Computed values

According to r2SCAN+D3(BJ), zinc telluride (space group R-3m) has a volume of 28 Å³/atom. In experiments on ZnTe (F-43m), the volume is 28.22 Å³/atom (diffraction).

According to HSE03, ZnLaPO (space group R-3m) (uniaxial [11-20] strain of -3%) has a volume of 18 Å³/atom.

At the r2SCAN+U level, Ba3FeRhO6 (space group R-3c) shows a bulk over shear modulus of 2.22, a longitudinal sound speed of 5.28 km/s, a transverse sound speed of 2.80 km/s, a mean sound speed of 3.13 km/s, a Debye temperature of 378 K and a minimum lattice thermal conductivity of 0.99 W/(m K).

At the DFT-r2SCAN level, RhCoZr2Sb2 (space group Pm) shows an energy above hull of 12 meV/atom, a cohesive energy of 5.38 eV/atom, a density of 8.24 g/cm³ and a formation energy with spin-orbit coupling of -0.937 eV/atom.

According to DFT-PBEsol, Ba4Se3SI4 (space group C2) (remark: doubtful) has a mean electronic relative permittivity of 4.844 and a long-wavelength refractive index (mean over directions) of 2.201.

At the DFT-r2SCAN level, Sc2FeS4 (space group Fd-3m) shows a magnetic moment of 0.0 μB/atom.

According to DFT-r2SCAN, Co2La3Ge3 (space group Cmcm) has a magnetic moment of 0.0 μB/atom.

According to r2SCAN+SOC, electron carriers in Bi2SrF8 (space group C2/m) has a Seebeck coefficient at 300 K (doping 1e+18 per cm³) of -728 μV/K, a Seebeck coefficient at 300 K (doping 1e+19 per cm³) of -530 μV/K, a Seebeck coefficient at 300 K (doping 1e+20 per cm³) of -332 μV/K and a Seebeck coefficient at 300 K (doping 1e+21 per cm³) of -140 μV/K.

At the r2SCAN+rVV10 level, a vertical ScOBr/SnS2 heterostructure of monolayers shows a binding energy of 10.3 meV/Å², a spacing of 3.47 Å and an interface dipole of -0.0342 eV.

According to DFT-r2SCAN, ZnY4N2S (space group P-6m2) has a states at the Fermi level of 0.28 per eV per atom.

According to DFT-r2SCAN, IrLaSr2O6 (space group P21/c) has a density of 6.79 g/cm³.

According to r2SCAN+U+rVV10 shifted to the HSE06 gap, CrIn2Tl2Cl6 (space group C2/m) has a refractive index at long wavelengths of 2.03, an electronic permittivity of 4.12, a refractive index at 589 nm of 2.12, a birefringence at long wavelengths of 0.080, a birefringence at 589 nm of 0.112 and an onset of direct absorption at 1 per μm of 2.55 eV.

At the r2SCAN+rVV10 with HSE06 band edges level, the WN(10-10)/SnF4(001) interface (remark: this method failed a lab check: a barrier's change between two metals on one substrate) shows an electron barrier of 0.08 eV and a hole barrier of 5.47 eV.

According to r2SCAN+rVV10 shifted to the HSE06 gap, Bi2AcLi2K (space group P-3m1) has a refractive index at long wavelengths of 3.25, an electronic permittivity of 10.6, a refractive index at 589 nm of 4.13, a birefringence at long wavelengths of 0.044, a birefringence at 589 nm of 1.299 and an onset of direct absorption at 1 per μm of 1.49 eV.

According to r2SCAN+rVV10, Np2LaTl3S6 (space group C2/m) has an electrons per atom (filled shells, Tl 6s) of 1.9, a band centre from the valence band top (filled shells, Tl 6s) of -5.02 eV, an electrons per atom (filled shells, Tl 6p) of 0.9, an electrons per atom (filled shells, La 5d) of 1.7, an electrons per atom (filled shells, La 4f) of 0.2 and a band centre from the valence band top (filled shells, La 4f) of -2.30 eV.

According to DFT-r2SCAN, OsFrF6 (space group R-3m) has a lowest optical phonon at the zone centre (negative if imaginary) of -36.52 cm⁻¹.

According to r2SCAN+rVV10 with HSE06 band edges, Vac_Cd in Cd4Se3S (space group Pmn21) (at (0, 0.16, 0) on Wyckoff site 2a, growth optimized to form this defect) (remark: further charges may be stable) has a formation energy with Fermi level at valence band top (charge -2) of 3.70 eV.

According to DFT-r2SCAN, Cu2InF8 (space group I422) has a states at the Fermi level per eV per atom of its element (Cu 3d) of 1.06, a states at the Fermi level per eV per atom of its element (In 5s) of 0.016, a states at the Fermi level per eV per atom of its element (In 5p) of 0.016 and a states at the Fermi level per eV per atom of its element (F 2p) of 0.29.

According to r2SCAN+rVV10, Gd2O3(110) on a NaCl(110) substrate has a work of separation of 0.963 J/m², a shortest distance across of 2.21 Å and an interface dipole of -1.63 eV.

According to DFT-r2SCAN, AgPd2MgSc4 (space group R-3m) has a calculated band gap of 0.0 eV.

At the r2SCAN+U level, NiPd2O2(SeO4) (space group C2/c) shows a volume of 11 Å³/atom.

According to DFT-r2SCAN, Au3Ag3Pt2 (space group Immm) has a states at the Fermi level of 0.37 per eV per atom.

At the r2SCAN+rVV10 level, La8GeAs3Te4 (space group R-3m) shows a states at the Fermi level of 0.41 per eV per atom.

At the DFT-r2SCAN level, InPd2Tm2 (space group P4/mbm) shows a colour CIELAB (L*) of 76, a colour CIELAB (a*) of 2, a colour CIELAB (b*) of 2 and a colour CIELAB (C*) of 3.